DFT results

| Crystal | Space group | Case | experiment | Theory | Result |
|---|---|---|---|---|---|
| Mg₃Mo₂B₆ | No. 65 | - | - | r2SCAN | rigidity modulus 142 GPa; modulus of elasticity 331 GPa |
| GdVN₂S | No. 63 | - | - | PBE | density 6.38 g/cm3; ΔE vs. competing phases 154 meV/atom; E_coh 5.78 eV atom⁻¹; DOS(E_F) 0.38 per eV per atom |
| V₂O₅ | No. 5 | - | V2O5 (Pmmn): density = 3.357 g/cm³, cohesive energy = 5.56 eV per atom | r2SCAN | density 3.72 g/cm3; ΔE vs. competing phases 58 meV/atom; E_coh 5.78 eV atom⁻¹ |
| AlN | No. 194 | - | AlN (F-43m): smallest direct gap = 5.93 eV (film, spectroscopic ellipsometry); AlN (wurtzite, P63mc): density = 3.26 g/cm³ (300 K) | HSE06 | calculated minimum vertical gap between the valence and conduction bands 6.93 eV; density 4.11 g/cm3; ΔE vs. competing phases 231 meV/atom |
| rhombohedral LaAlO₃ | No. 167 | at 6 GPa | LaAlO3 (R-3c) at ambient pressure: C13 = 93 GPa (Brillouin scattering and ultrasound), C33 = 411 GPa (Brillouin scattering and ultrasound) | PBEsol | elastic stiffness constant C13 117.8 GPa; elastic stiffness constant C33 450.5 GPa |
| ordered Na₂.₅Li₀.₅Sn | No. 122 | - | - | r2SCAN | volume 25.9 Å³/atom |
| LiCaN | No. 131 | - | LiCaN (Pnma): formation enthalpy = -217 kJ/mol, or -0.749 eV/atom (powder, high-temperature oxide melt drop solution calorimetry) | r2SCAN | ΔH_f -0.76 eV atom⁻¹ |
| MgAlCrO₄ | No. 74 | - | - | PBEsol+DMFT at 600 K, paramagnetic | largest instantaneous local magnetic moment along one axis from DMFT 3.08 μB; max. long-lived local moment m_z (DMFT, PM phase) 2.9 μB; PM-phase electronic gap within DMFT 3.1 eV |